Simulation summary

| Compound | Symmetry | System | Method | Remark | Result | measured |
|---|---|---|---|---|---|---|
| SrSm2Al2O7 | I4/mmm | - | DFT (r2SCAN) | - | rigidity modulus 114 GPa; modulus of elasticity 285 GPa; lateral contraction ratio ν 0.25; ρ$_{calc}$ 6.71 g cm⁻³; B 189 GPa; universal anisotropy index A^U 0.31 | shear modulus = 109.1 GPa (polycrystal, sound velocity), Young's modulus = 252.3 GPa (polycrystal, 94.8% dense, sound velocity), Poisson's ratio = 0.223 (polycrystal, sound velocity), bulk modulus = 159.8 GPa (polycrystal, sound velocity) |
| 1L-α-In$_2$Se$_3$ (octahedral In down) on a CuZn (110) electrode | - | - | r2SCAN+rVV10 | the sheet didn't stay whole | work of adhesion W$_{adh}$ for rigid separation 1.441 J m-2; interlayer distance 2.204 Å; work function Φ of the contact 4.876 eV; change in vacuum level upon adsorption of the 2D material -0.838 eV | - |
| Al$_5$CoPt$_4$ | P4/mmm | - | DFT (PBEsol) | - | magnetization M 0.1 μB per atom | - |
| MnV$_3$Ta$_2$ | R-3m | - | MACE-MPA-0 (machine-learned potential) | - | minimum optical phonon frequency ω$_{min}$ at the Γ point (imaginary modes negative) 137.0 cm^-1 | - |
| Ga$_4$SrO$_7$ | C2/c | uniaxial [010] strain of +1.5%, laterally clamped | hybrid DFT (HSE06) | - | calculated min. direct gap 4.282 eV | - |
| orthorhombic MnYO$_3$ | Pnma | - | r2SCAN+U | - | average Bader charge of Y 2.24 e; average Bader charge of Mn 1.79 e; average Bader charge of O -1.35 e | - |
| ThPdAl | P-62m | - | DFT (r2SCAN) | - | N(E$_F$) with SOC 0.44 per eV per atom | - |
| WSnNaCs$_4$O$_3$F$_9$ | P2$_1$/m | - | DFT (r2SCAN) | - | E$_{ST}$ (electron) 1.71 eV; depth of the electron polaron state below the conduction band minimum 3.79 eV; small electron polaron binding energy on a metal or metalloid site 1.71 eV | - |
| GaLiGeSeS$_3$ | P1 | - | DFT (PBEsol) | - | formation enthalpy -0.7 eV per atom | - |
| Ba4SrO5 | I4/m | - | DFT (r2SCAN) | - | atomic volume 20 Å³/atom | - |
| KAgCO3 | Ibca | at 300 K | DFT (r2SCAN) | - | frequency ω at which the normalized cumulative κ$_L$ of 100 nm grains reaches 50% 49 cm^-1 | - |
| AsSeCl | P3m1 | pressure: 3 GPa | r2SCAN+D3(BJ) | - | minimum optical phonon frequency ω$_{min}$ at the Γ point (imaginary modes negative) 108.7 cm^-1 | - |
| Pu$_2$NpLi$_3$Te$_6$ | C2/m | - | r2SCAN+rVV10 | - | conduction-band effective mass along b 7.7 m_e; electron effective mass along a 8.5 m_e; electron effective mass perpendicular to the ab plane 26 m_e | - |
| Al$_6$InSb$_7$ | R3 | - | SCAN+rVV10 | - | harmonic average of the effective mass of holes over crystal directions 0.170 m_e | - |
| Co$_6$Ti$_2$ZrGe$_3$ | Immm | - | SOGGA11 | - | calculated energy band gap 0.0 eV | - |
| AuCu | Pmma | - | DFT (r2SCAN) | - | calculated E$_{gap}$ with SO coupling 0.00 eV | - |
| MgAg$_5$SbO$_6$ | P-31c | at T = 300 K | DFT (r2SCAN) | - | lattice thermal conductivity κ$_L$ 2.3 W m⁻¹ K⁻¹; κ$_L$ (isotopically pure) 2.3 W m⁻¹ K⁻¹; phonon thermal conductivity for a grain size of 100 nm 2.0 W m⁻¹ K⁻¹; phonon thermal diffusivity 0.89 mm²/s; volumetric heat capacity at constant volume 2.58 MJ/(m³ K); specific-heat-weighted anharmonic phonon linewidth in percent of frequency 3.1 | - |
| AgPt | Pmmn | - | DFT (r2SCAN) | - | real dielectric function ε$_1$(633 nm) -9.7; imaginary permittivity ε″ at 633 nm 14 | - |
| FeSeO$_4$F | C2/c | - | hybrid DFT (HSE06) | - | largest unsigned sphere-projected magnetic moment among iron sites 4.08 μ_B | - |
| Fr2NaTbI6 | Fm-3m | - | r2SCAN+rVV10 | - | atomic volume 45 Å³/atom | - |
| Ru7B3 | P63mc | - | r2SCAN with the coupling to phonons | - | linear specific heat coefficient at the r2SCAN level 43.51 mJ/(mol K²) | - |
| BaPtO3 | Cmcm | - | DFT (r2SCAN) | - | calculated min. direct gap 0.986 eV | - |
| I4/mcm Zr$_2$Si (211)/P6$_3$mc CdSe (10-10) contact | - | - | r2SCAN+rVV10 with HSE06 band edges | this method failed a lab check: a barrier's change between two metals on one substrate | n-SBH -0.307 eV; p-SBH 1.76 eV | - |
| Pu2Ni17 | P63/mmc | - | DFT (r2SCAN) | - | Ni–Ni nearest-neighbor distance 2.34 Å; nearest-neighbour Pu–Ni distance 2.80 Å | - |
| AlTi$_2$ | I4/mmm | Cd on the Al site, on 1 of 9 sublattice sites | DFT (r2SCAN) | - | density of electronic states g(E) within roughly 0.4 eV on either side of the Fermi level 0.769 states/eV per atom | - |
| Co$_5$SbO$_8$ | C2/c | - | r2SCAN+U | - | elastic constant C$_{46}$ -15.4 GPa | - |
| Al$_3$Hf$_4$C$_6$ | P6$_3$/mmc | - | DFT (r2SCAN) | - | interband imaginary permittivity ε″ at 0.5 eV 0.00; interband imaginary permittivity ε″ at 0.75 eV 0.00; interband imaginary permittivity ε″ at 1 eV 3.1; interband imaginary permittivity ε″ at 1.25 eV 20; interband imaginary permittivity ε″ at 1.5 eV 14; interband imaginary permittivity ε″ at 2 eV 4.6 | - |
| ZnN$_2$H$_6$Se$_4$ | P2$_1$ | electrons as charge carriers | r2SCAN with spin–orbit coupling | - | Seebeck coefficient α for a doping density of 1e+18/cm³ at 600 K -615 μV K⁻¹; Seebeck coefficient α for a doping density of 1e+19/cm³ at 600 K -417 μV K⁻¹; Seebeck coefficient α for a doping density of 1e+20/cm³ at 600 K -221 μV K⁻¹; Seebeck coefficient α for a doping density of 1e+21/cm³ at 600 K -71 μV K⁻¹ | - |
| Ga$_2$ZnSiAs$_4$ | I-42m | C on the As site | DD-RSH-CAM | - | transition level ε(0/1−) measured from the VBM 0.02 eV; transition level ε(0/1−) measured down from the CBM 1.77 eV | - |
| FeY$_7$I$_{12}$ | R-3 | - | r2SCAN+rVV10 | - | electron effective mass in the ab plane 4.8 m_e; electron effective mass along the c axis 0.90 m_e | - |
| wurtzite-stannite CdCu$_2$SiSe$_4$ | - | - | hybrid DFT (HSE06) | - | calculated energy band gap 1.6 eV | - |
| YNi4CuSn2 | R-3m | - | DFT (r2SCAN) | - | B$_0$ 120 GPa | - |